Simulation summary

rubidium sesquioxide (Rb4(O2)3) (P1)
functional: r²SCAN
energy above hull (E_hull): 0.0 meV per atom
energy of cohesion: 3.02 eV per atom
electronic DOS g(EF): 0.63 per eV per atom
γ_band: 15.0 mJ/(mol K²)
mass density: 3.72 g cm⁻³
experiment: Rb4(O2)3 (I-43d): density = 3.53 g/cm³ (273 K)

Ca3Au2Bi2 (Cmmm)
functional: r2SCAN+rVV10
energy above hull (E_hull): 31 meV per atom
energy of cohesion: 3.62 eV per atom
electronic DOS g(EF): 0.30 per eV per atom
γ_band: 5.04 mJ/(mol K²)
mass density: 8.39 g cm⁻³
DFT+SOC formation energy: -0.845 eV per atom

hexagonal Ni3In, under 8 GPa pressure
functional: PBEsol+DMFT
Sommerfeld coefficient γ: 25.244 mJ/(mol K²)
experiment: Ni3In (P63/mmc): Sommerfeld coefficient = 51.6 mJ/(mol K²) (with the phonons' share taken from Ni₃Sn, at a low temperature, from the heat capacity, on a sintered polycrystal)

GaSn (Pmmn)
functional: r²SCAN
energy above hull (E_hull): 197 meV per atom
energy of cohesion: 2.85 eV per atom
electronic DOS g(EF): 0.41 per eV per atom
γ_band: 1.94 mJ/(mol K²)
mass density: 6.69 g cm⁻³
DFT+SOC formation energy: 0.201 eV per atom

LaRhAuAl2 (P4/nmm)
functional: r²SCAN
energy above hull (E_hull): 38 meV per atom
energy of cohesion: 4.91 eV per atom
electronic DOS g(EF): 0.50 per eV per atom
γ_band: 5.95 mJ/(mol K²)
mass density: 8.28 g cm⁻³
DFT+SOC formation energy: -0.940 eV per atom

Sc4CoCu2Zn (R-3m)
functional: r²SCAN
energy above hull (E_hull): 26 meV per atom
energy of cohesion: 4.06 eV per atom
electronic DOS g(EF): 0.63 per eV per atom
γ_band: 11.92 mJ/(mol K²)
mass density: 5.26 g cm⁻³

beta-lead(II) oxide (PbO)
functional: r2SCAN+rVV10
phonon entropy at 50 K: 12.4 J/(mol K)
phonon entropy at 100 K: 27.4 J/(mol K)
phonon entropy at 200 K: 50.4 J/(mol K)
phonon entropy at 298 K: 67.0 J/(mol K)
phonon entropy at 600 K: 99.8 J/(mol K)
phonon entropy at 1000 K: 124.6 J/(mol K)
experiment: standard entropy = 16.4 cal/(mol K) (yellow, 298 K)

Sc6CrBi2 (P-62m)
functional: r²SCAN
energy above hull (E_hull): 0.0 meV per atom
energy of cohesion: 4.03 eV per atom
electronic DOS g(EF): 0.22 per eV per atom
γ_band: 4.77 mJ/(mol K²)
mass density: 5.72 g cm⁻³
DFT+SOC formation energy: -0.428 eV per atom

Ca3GaSn12 (P4/mmm)
functional: r²SCAN
energy above hull (E_hull): 120 meV per atom
energy of cohesion: 3.21 eV per atom
electronic DOS g(EF): 0.38 per eV per atom
γ_band: 14.4 mJ/(mol K²)
mass density: 6.36 g cm⁻³
DFT+SOC formation energy: -0.195 eV per atom

V5Mo (C2/m)
functional: PBEsol+DMFT
Sommerfeld coefficient γ: 27.348 mJ/(mol K²)

cubic potassium hexafluorosilicate (K2SiF6) (Fm-3m)
functional: r²SCAN
phonon entropy at 50 K: 28.8 J/(mol K)
phonon entropy at 100 K: 80.1 J/(mol K)
phonon entropy at 200 K: 163.8 J/(mol K)
phonon entropy at 298 K: 229.5 J/(mol K)
phonon entropy at 600 K: 366.3 J/(mol K)
phonon entropy at 1000 K: 476.1 J/(mol K)
experiment: standard entropy = 226 J/(mol K) (298 K)

Ir2Si3 (P63/mmc)
functional: r²SCAN
energy above hull (E_hull): 111 meV per atom
energy of cohesion: 6.22 eV per atom
electronic DOS g(EF): 0.29 per eV per atom
γ_band: 3.45 mJ/(mol K²)
mass density: 10.24 g cm⁻³
DFT+SOC formation energy: -0.561 eV per atom

Mg3WO6 (R-3)
functional: r²SCAN
isochoric heat capacity CV at T = 50 K: 18 J/(mol K)
isochoric heat capacity CV at T = 100 K: 64 J/(mol K)
isochoric heat capacity CV at T = 200 K: 143 J/(mol K)
isochoric heat capacity CV at T = 298 K: 185 J/(mol K)
isochoric heat capacity CV at T = 600 K: 229 J/(mol K)
isochoric heat capacity CV at T = 1000 K: 242 J/(mol K)

PdAg4Zn5 (P4/mmm)
functional: r²SCAN
energy above hull (E_hull): 31 meV per atom
energy of cohesion: 2.44 eV per atom
electronic DOS g(EF): 0.27 per eV per atom
γ_band: 6.4 mJ/(mol K²)
mass density: 9.45 g cm⁻³

CaRh2Ge2 (I4/mmm)
functional: r²SCAN
V(300 K): 18.06 Å3/atom
mass density at room temperature: 7.19 g cm⁻³
static bulk modulus: 112 GPa
bulk modulus K at T = 0 K: 110 GPa
bulk modulus K at room temperature: 106 GPa
isobaric heat capacity at room temperature: 119.5 J/(mol K)

tantalum monohydride (TaH) (Cccm)
functional: PET-OMAD-S (machine-learned potential)
lowest q = 0 optical phonon frequency ν_opt (minus sign if imaginary): 96.40 cm-1
linear CTE α_avg (300 K): 6.287 ×10⁻⁶ K⁻¹
average Grüneisen parameter at room temperature: 1.916
Cp (300 K): 26.14 J/(mol K)
third-law entropy at 298.15 K: 42.28 J/(mol K)

BaRhAl (Pnma)
functional: r²SCAN
energy above hull (E_hull): 267 meV per atom
energy of cohesion: 4.20 eV per atom
electronic DOS g(EF): 0.62 per eV per atom
γ_band: 4.41 mJ/(mol K²)
mass density: 5.73 g cm⁻³

Ta3AlB8 (P6/mmm)
functional: r2SCAN, harmonic
ω_upper/ω_lower of the lowest phonon gap (r2SCAN, 1 if none): 1.05
zero-point energy EZP from r2SCAN phonons: 89.7 meV per atom
S_vib(298 K, r2SCAN): 175 J/(mol K)

LuGa3O6 (P2/m)
functional: PET-MAD, harmonic, at constant volume, on a structure that the potential relaxed and DFT didn't
harmonic vibrational heat capacity at T = 298 K using a machine-learning force field (MLFF): 190 J/(mol K)

RbGdAgTe3 (Cmcm)
functional: r2SCAN+rVV10
energy above hull (E_hull): 63 meV per atom
energy of cohesion: 3.69 eV per atom
electronic DOS g(EF): 0.62 per eV per atom
γ_band: 8.82 mJ/(mol K²)
mass density: 6.00 g cm⁻³
DFT+SOC formation energy: -1.063 eV per atom

Sc2MnCuSn4 (Amm2), on the lattice of Sc2MnCuGa4
functional: PBEsol+DMFT
Sommerfeld coefficient γ: 11.120 mJ/(mol K²)

YCuSeS (P3m1)
functional: r²SCAN
phonon entropy at 50 K: 16.0 J/(mol K)
phonon entropy at 100 K: 49.6 J/(mol K)
phonon entropy at 200 K: 103.2 J/(mol K)
phonon entropy at 298 K: 139.6 J/(mol K)
phonon entropy at 600 K: 207.2 J/(mol K)
phonon entropy at 1000 K: 257.6 J/(mol K)

LaPt3Zn2 (P6/mmm)
functional: r²SCAN
energy above hull (E_hull): 0.0 meV per atom
energy of cohesion: 4.91 eV per atom
electronic DOS g(EF): 0.39 per eV per atom
γ_band: 5.52 mJ/(mol K²)
mass density: 13.17 g cm⁻³
DFT+SOC formation energy: -0.907 eV per atom

NbRhPt4 (Cmmm)
functional: r²SCAN
energy above hull (E_hull): 0.0 meV per atom
energy of cohesion: 6.30 eV per atom
electronic DOS g(EF): 0.84 per eV per atom
γ_band: 11.82 mJ/(mol K²)
mass density: 17.68 g cm⁻³
DFT+SOC formation energy: -0.518 eV per atom

YCoIr (Imma)
functional: r²SCAN
energy above hull (E_hull): 7 meV per atom
energy of cohesion: 5.90 eV per atom
electronic DOS g(EF): 0.58 per eV per atom
γ_band: 4.14 mJ/(mol K²)
mass density: 11.2 g cm⁻³
DFT+SOC formation energy: -0.572 eV per atom

YPd2Pt (P4/mmm)
functional: r²SCAN
energy above hull (E_hull): 0.0 meV per atom
energy of cohesion: 5.45 eV per atom
electronic DOS g(EF): 0.48 per eV per atom
γ_band: 4.48 mJ/(mol K²)
mass density: 12.01 g cm⁻³
DFT+SOC formation energy: -0.931 eV per atom

La3CoAg (C2/m)
functional: r²SCAN
energy above hull (E_hull): 67 meV per atom
energy of cohesion: 3.95 eV per atom
electronic DOS g(EF): 0.72 per eV per atom
γ_band: 8.50 mJ/(mol K²)
mass density: 6.89 g cm⁻³

Li2SrSnS4 (I-42m)
functional: r²SCAN
phonon entropy at 50 K: 24.0 J/(mol K)
phonon entropy at 100 K: 75.2 J/(mol K)
phonon entropy at 200 K: 168.0 J/(mol K)
phonon entropy at 298 K: 235.2 J/(mol K)
phonon entropy at 600 K: 367.2 J/(mol K)
phonon entropy at 1000 K: 467.2 J/(mol K)

orthorhombic BaCu2S2
functional: r2SCAN, harmonic
S_vib(298 K, r2SCAN): 184.5 J/(mol K)
ω_max(Γ) (r2SCAN, no LO-TO splitting): 295 cm-1
max. imag. phonon freq. (r2SCAN, listed as negative, 0 if none): 0 cm-1
lowest Γ-point optical phonon frequency (r2SCAN, negative if imaginary): 47 cm-1
average phonon frequency ⟨ω⟩ calculated with r2SCAN: 152 cm-1
zero-point energy EZP from r2SCAN phonons: 28.2 meV per atom

Ba2YAlO5 (P21/c)
functional: r²SCAN
isochoric heat capacity CV at T = 50 K: 44.1 J/(mol K)
isochoric heat capacity CV at T = 100 K: 96.3 J/(mol K)
isochoric heat capacity CV at T = 200 K: 153.9 J/(mol K)
isochoric heat capacity CV at T = 298 K: 181.8 J/(mol K)
isochoric heat capacity CV at T = 600 K: 210.6 J/(mol K)
isochoric heat capacity CV at T = 1000 K: 219.6 J/(mol K)

ZrFe2SiC (Cmcm)
functional: r²SCAN
energy above hull (E_hull): 99 meV per atom
energy of cohesion: 5.90 eV per atom
electronic DOS g(EF): 0.36 per eV per atom
γ_band: 4.20 mJ/(mol K²)
mass density: 6.44 g cm⁻³

BaPd2In2 (P4/nmm)
functional: r²SCAN
energy above hull (E_hull): 18 meV per atom
energy of cohesion: 3.69 eV per atom
electronic DOS g(EF): 0.54 per eV per atom
γ_band: 6.30 mJ/(mol K²)
mass density: 7.78 g cm⁻³